DFT (r2SCAN) gives MnNi<sub>6</sub>Ge [P4/mmm, #123] a bulk modulus of 198 GPa.
DFT (r2SCAN) gives YMgAu [P-62m, #189] a distance between the nearest magnesium and gold atoms of 2.77 angstrom and a distance between the nearest yttrium and gold atoms of 3.07 angstrom.
DFT (r2SCAN) predicts that the (311) surface of ScO [Fm-3m] has an electron work function of 2.86 eV.
r²SCAN with HSE06 band edges predicts that a Be antisite on the Sn site in chalcopyrite BeSnP<sub>2</sub> (remark: further charges may be stable) has a (-/2-) double acceptor level above the valence band of 0.14 eV and a (-/2-) double acceptor level below the conduction band of 1.50 eV.
r²SCAN+rVV10 gives PtBi<sub>5</sub> [Cm, #8] a product of resistivity and electron mean free path along the least favourable axis of 38.2 ×10⁻¹⁶ Ω m².
the study of adsorption in HSE06 (starting from r²SCAN's structures) predicts that a (010) slab of AgCuSiS<sub>3</sub> [Cc, #9] (slab: large) has a CO adsorption energy (HSE06) of -0.23 eV.
hybrid DFT (HSE06) predicts that Cu2CdGeSeS3 [Cm] (temperature: 300) has a maximum directional lattice thermal conductivity κ<sub>lat</sub> at T = 300 K (BTE with HSE06 force constants) of 4.92 W/m·K, a mean lattice contribution to the thermal conductivity at 300 K with all elements monoisotopic (Boltzmann equation, HSE06) of 4.45 W/m·K, a Γ<sub>4ph</sub>/Γ<sub>total</sub> of heat-carrying modes (300 K, BTE, HSE06) of 15.2 %, a κ-weighted median phonon MFP (HSE06, BTE, 300 K) of 130.6 nm, a κ<sub>lat</sub> (a axis, 300 K, HSE06 BTE) of 4.92 W/m·K and a lattice contribution to the thermal conductivity along b at 300 K (Boltzmann transport, HSE06 hybrid functional) of 4.60 W/m·K.
DFT (PBEsol) gives ScBiS<sub>3</sub> [R3c, #161] (-2% biaxial strain in the (0001) plane) an electron effective mass of 0.64 m_0.
DFT (r2SCAN) gives KAc(CN<sub>2</sub>)<sub>2</sub> [I422, #97] an average partial charge on potassium by Bader partitioning of 0.81 e, an average partial charge on actinium by Bader partitioning of 2.30 e, an average partial charge on carbon by Bader partitioning of 1.69 e and an average partial charge on nitrogen by Bader partitioning of -1.62 e.
hybrid DFT (HSE06) gives IrPt2Ag [R-3m] a calculated E<sub>g</sub> of 0.00 eV.
DFT (r2SCAN) predicts that CaMg3O4 [Cmmm] has a most intense Raman peak of 592 1/cm, a percentage contribution of the strongest mode to the total integrated Raman intensity of 31, a scattering efficiency of the strongest Raman line of 4.5 ×10⁻⁹ per cm per sr, a total Raman scattering efficiency of 15 ×10⁻⁹ per cm per sr and an average electronic dielectric constant of 3.24.
r²SCAN+rVV10 predicts that ScInSe<sub>2</sub> [R3m, #160] has a bulk-to-shear modulus ratio of 1.81, a longitudinal wave speed c<sub>L</sub> of 3.93 km s⁻¹, a shear sound velocity of 2.22 km s⁻¹, a Debye-averaged speed of sound of 2.47 km s⁻¹, a T<sub>D</sub> of 251 K and a lower limit of lattice thermal conductivity of 0.54 W/m·K.
DFT (r2SCAN) gives Ca<sub>3</sub>In<sub>3</sub>Ga [C2/m, #12] a stiffness coefficient c<sub>44</sub> of 36.7 GPa, a stiffness coefficient c<sub>55</sub> of 29.3 GPa, a stiffness coefficient c<sub>66</sub> of 18.0 GPa, a stiffness coefficient c<sub>15</sub> of -3.8 GPa, a stiffness coefficient c<sub>25</sub> of 7.5 GPa and a stiffness coefficient c<sub>35</sub> of -4.2 GPa.
DFT (r2SCAN) gives MgCdO2 [R-3m] (at 600 K) a median MFP of heat-carrying phonons of 7.0 nm, a thermal-conductivity-weighted median phonon group velocity of 3.1 km s⁻¹ and a median relaxation time of heat-carrying phonons of 2.4 ps.
DFT (r2SCAN) predicts that Lu<sub>3</sub>ScO<sub>6</sub> [R-3, #148] has a number of electrons in occupied 5d states per Lu atom of 1.2, a centroid of the occupied Lu 5d PDOS (E<sub>VBM</sub> = 0) of -2.41 eV, a number of electrons in occupied 4f states per Lu atom of 14, a centroid of the occupied Lu 4f PDOS (E<sub>VBM</sub> = 0) of -1.46 eV, a number of electrons in occupied 3d states per Sc atom of 1.2 and a centroid of the occupied Sc 3d PDOS (E<sub>VBM</sub> = 0) of -2.41 eV.
DFT (r2SCAN) gives Y3Rh3Zn [Cmcm] a N_4d(E<sub>F</sub>) of Y in states/(eV·Y atom) of 0.68, a N_4d(E<sub>F</sub>) of Rh in states/(eV·Rh atom) of 0.38 and a N_3d(E<sub>F</sub>) of Zn in states/(eV·Zn atom) of 0.014.
DFT (r2SCAN) predicts that BaNi<sub>2</sub>Cd [R-3m, #166] (on the lattice of BaRh2Cd) has a lowest q = 0 optical phonon frequency ν<sub>opt</sub> (minus sign if imaginary) of 42.37 1/cm.
HSE06 + SOC predicts that hole transport in CaH<sub>4</sub>P<sub>2</sub>O<sub>8</sub> [P-1, #2] (remark: The holes are so heavy that they may hop rather than move in bands, which the calculation assumes) has a peak relaxation-time-normalized power factor at 300 K of 8.8 ×10¹⁰ W/(m K² s), a peak relaxation-time-normalized power factor at 600 K of 9.5 ×10¹⁰ W/(m K² s) and a peak relaxation-time-normalized power factor at 900 K of 8.9 ×10¹⁰ W/(m K² s).
DFT (r2SCAN) predicts that PdPtCu<sub>14</sub> [Amm2, #38] has a density of states at the Fermi energy including spin-orbit interaction of 0.31 per eV per atom.
B1WC gives Ga3AlN4 [I-42m] (-3% uniaxial strain along [001]) a calculated E<sub>g</sub> of 3.50 eV. In the lab, Al0.25Ga0.75N (alloy, amorphous) shows an optical gap of 4.1 eV (film, from transmission cutoff near 300 nm, UV-visible transmission).
Boltzmann equation in PET-MAD, on a structure that the potential relaxed and DFT didn't predicts that NiPd2S3 [P42/mmc] (temperature: 300) has a mean phonon thermal conductivity κ<sub>ph</sub> at 300 K from the Peierls-Boltzmann equation with a learned interatomic potential of 21.14 W/m·K, a MLIP-BTE lattice thermal conductivity κ<sub>L</sub> in the best-conducting direction at 300 K of 26.82 W/m·K, a lowest directional lattice thermal conductivity at 300 K from the Boltzmann transport equation with a machine-learning interatomic potential of 9.77 W/m·K, a κ<sub>L</sub> anisotropy (max/min) at 300 K from the phonon BTE with an ML potential of 2.74, a mean phonon thermal conductivity κ<sub>ph</sub> at 300 K for isotopically pure material (Boltzmann transport, machine-learned force field) of 22.68 W/m·K and an average fractional linewidth Γ/ω at T = 300 K from the phonon BTE with an ML potential of 0.48 %.
r²SCAN + SOC gives C4H14GaN [Pnma] a valence-band spin-splitting energy of 0.00 meV, a spin-splitting parameter α of the valence band of 0.00 eV Å, a spin-orbit-induced spin splitting in the conduction band of 0.00 meV and a conduction band spin splitting parameter α<sub>c</sub> of 0.00 eV Å.
DFT (r2SCAN) gives yttrium francisite (YCu<sub>3</sub>O<sub>2</sub>(SeO<sub>3</sub>)<sub>2</sub>Cl) (at 300 K) an upper cut-off frequency enclosing 50% of the integrated spectral thermal conductivity κ(ω) for 100 nm grains of 133 1/cm and an upper cut-off frequency enclosing 90% of the integrated spectral thermal conductivity κ(ω) for 100 nm grains of 368 1/cm.
r²SCAN+U gives double perovskite LiLa<sub>2</sub>MoO<sub>6</sub> a Curie temperature of 8.8 K, a mean-field ordering temperature of 12 K, a Curie–Weiss θ of 12 K, an energy width of the spin-wave spectrum of 9.9 meV, a spin-wave exchange stiffness D of 29 meV Å² and a micromagnetic exchange constant of 0.09 pJ/m. Experimentally, it has a Curie-Weiss temperature of -45 K (from the Curie regime above about 150 K, from the magnetic susceptibility).
r²SCAN+rVV10 predicts that NbPd<sub>3</sub>Te<sub>3</sub> [P2<sub>1</sub>/m, #11] has a formation energy per atom of -0.41 eV atom⁻¹.
r²SCAN shifted to the HSE06 gap gives Rb<sub>2</sub>ScPuO<sub>6</sub> [Fm-3m, #225] a direct absorption onset at α = 10 μm⁻¹ of 2.87 eV, a 589 nm absorption coefficient due to k-conserving transitions of 0.00 per μm and an ideal solar cell efficiency η (thickness L = 0.5 μm, direct absorption) of 6.5 %.
DFT (PBEsol) gives Fe<sub>4</sub>Zn<sub>3</sub> [I4/mmm, #139] a c<sub>13</sub> of 121.3 GPa, a c<sub>33</sub> of 167.9 GPa, a c<sub>44</sub> of 102.3 GPa, a maximum atom-resolved spin moment of 2.146 μB and a Voigt-Reuss-Hill Poisson ratio ν<sub>VRH</sub> of 0.312.
r²SCAN+rVV10 predicts that B1 LiF(100) on a cubic MgSe(100) substrate has an ideal work of separation (W<sub>sep</sub>) of 0.403 J/m2, a shortest film–substrate distance of 2.22 angstrom and an interface dipole barrier of -1.85 eV.
DFT (r2SCAN) predicts that EuMgPb [Pnma, #62] has a bulk modulus of 38 GPa.
r²SCAN+rVV10 predicts that K<sub>2</sub>Ac<sub>2</sub>NpS<sub>6</sub> [C2/m, #12] has an electron m* (∥ b) of 4.9 m_0 and a m<sub>e</sub>* at 2° from a of 7.6 m_0.
r²SCAN+U gives MoO<sub>2</sub>Te [P-1, #2] (at 300 K) a size of cubic forces relative to harmonic forces in per cent for classical thermal motion of 18, a 4ph percentage of the scattering rate of heat-carrying modes of 12 and a percent of lattice heat conduction due to interband phonon tunneling of 2.
r²SCAN+rVV10 with HSE06 band edges predicts that substitutional F on the S site in KNdS<sub>2</sub> [R-3m, #166] (remark: 4f levels left out) has a (+/0) donor level above the valence band of 3.07 eV and a (+/0) donor level below the conduction band of 0.06 eV.